DFT results

We ran DFT (r2SCAN) on Zr6MnSb2 in P-62m and found that its average volume per atom is 21.8 Å³ per atom.

When ordered Mg0.75Cd0.25Te in I-42m, tetragonal is calculated with HSE06+D3, the average volume per atom is 32.5 Å³ per atom.

When B20 PtAl (biaxially strained by -0.8% in the (111) plane) is calculated with DFT (PBEsol), the average volume per atom is 14.3 Å³ per atom.

When OsGa3 in P4_2/mnm, tetragonal (under 3 GPa pressure) is calculated with PET-OMAD-S (machine-learned potential), the average volume per atom is 17.3 Å³ per atom.

When Ti4In5Al2 in P2/m, monoclinic is calculated with DFT (r2SCAN), the average volume per atom is 19.1 Å³ per atom.

We ran r2SCAN+rVV10 on ordered Sn0.5Ge0.5As2Te4 in C2/m, monoclinic and found that its average volume per atom is 28.5 Å³ per atom.

When AgAuCuVTe4 in P222, orthorhombic is calculated with DFT (r2SCAN), the average volume per atom is 29.5 Å³ per atom.

We ran rev-vdW-DF2 on BaCaGeS4 in P2_1/m, monoclinic and found that its average volume per atom is 25.3 Å³ per atom.

We ran DFT (PBEsol) on Ru4Al7In5 in Cm and found that its average volume per atom is 18.9 Å³ per atom.

We ran DFT (r2SCAN) on Mg3Rh2PtZn3 in P-62m, hexagonal and found that its average volume per atom is 15.2 Å³ per atom.

We ran DFT (PBEsol) on LiCuGa2S4 in I-4, tetragonal and found that its average volume per atom is 18.8 Å³ per atom.

When MgCu2I4 in I-42m is calculated with DFT (r2SCAN), the average volume per atom is 32.6 Å³ per atom.

When zinc cyanamide in I-42d, tetragonal (-1.5% strain applied along the [110] axis) is calculated with rev-vdW-DF2, the average volume per atom is 13.2 Å³ per atom. Experiment gives unstrained ZnCN2 (I-42d) a volume of 13.16 Å³/atom (293 K, diffraction).

We ran DFT (r2SCAN) on BiGa2IrO8 in Cmmm, orthorhombic and found that its average volume per atom is 11.1 Å³ per atom.

We ran r2SCAN+D3(BJ)-ATM on LuTaO4 in C2/m and found that its average volume per atom is 14.7 Å³ per atom. In experiments on LuTaO4 (P2/c), the volume is 11.92 Å³/atom (diffraction).

When CuZn3 in Pmm2, orthorhombic is calculated with DFT (r2SCAN), the average volume per atom is 13.2 Å³ per atom.

When Fe4As3PSe4 in P1, triclinic (P1 configuration, 50% heteroatomic pairs) is calculated with MACE-MPA-0 (machine-learned potential), the average volume per atom is 15.4 Å³ per atom.

When yttrium pentaphosphide in P2_1/m, monoclinic is calculated with DFT (r2SCAN), the average volume per atom is 20.4 Å³ per atom.

When Au7AgCoSn3 in Imm2, orthorhombic is calculated with DFT (PBEsol), the average volume per atom is 17.7 Å³ per atom.

When InSnAs in P-3m1, trigonal is calculated with r2SCAN+rVV10, the average volume per atom is 30.8 Å³ per atom.

We ran r2SCAN+rVV10 on defect chalcopyrite CdAl2Te4 and found that its average volume per atom is 32.3 Å³ per atom.

When Ag2CdSiS4 in Pc is calculated with DFT (r2SCAN), the average volume per atom is 22.3 Å³ per atom.

We ran MACE-MPA-0 (machine-learned potential) on PdAu2 in C2/m, monoclinic (-2.4% strain applied along the [010] axis) and found that its average volume per atom is 17.1 Å³ per atom.

We ran hybrid DFT (HSE06) on AgZn2InS4 in I-42m, tetragonal and found that its average volume per atom is 22.2 Å³ per atom.

We ran r2SCAN+rVV10 on Ba3Pd2P3 in Cmcm, orthorhombic and found that its average volume per atom is 25.1 Å³ per atom.

We ran DFT (r2SCAN) on NdCu4P2 in Pnnm, orthorhombic and found that its average volume per atom is 14.7 Å³ per atom. In experiments on it, the volume is 15.01 Å³/atom (diffraction).

We ran DFT (r2SCAN) on MgCuSTe in P4/mmm, tetragonal (under 1.5 GPa pressure) and found that its average volume per atom is 19.5 Å³ per atom.

When Ba4Zr3O8Se2 in I4/mmm is calculated with DFT (r2SCAN), the average volume per atom is 18.0 Å³ per atom.

We ran r2SCAN+rVV10 on Rb2PaUSe6 in Fm-3m, cubic and found that its average volume per atom is 32.4 Å³ per atom.

When rhombohedral chromium trichloride is calculated with r2SCAN+rVV10, the average volume per atom is 22.1 Å³ per atom. In the lab, CrCl3 (P3212) shows a volume of 22.60 Å³/atom (diffraction).

When AgCNS in R3m, rhombohedral (+1% strain applied along the [1-100] axis) is calculated with DFT (r2SCAN), the average volume per atom is 22.7 Å³ per atom. In the lab, unstrained AgCNS (C2/c) shows a volume of 17.71 Å³/atom (diffraction).

When Ca2NiPtO6 in P2_1/c, monoclinic is calculated with r2SCAN+U, the average volume per atom is 11.3 Å³ per atom.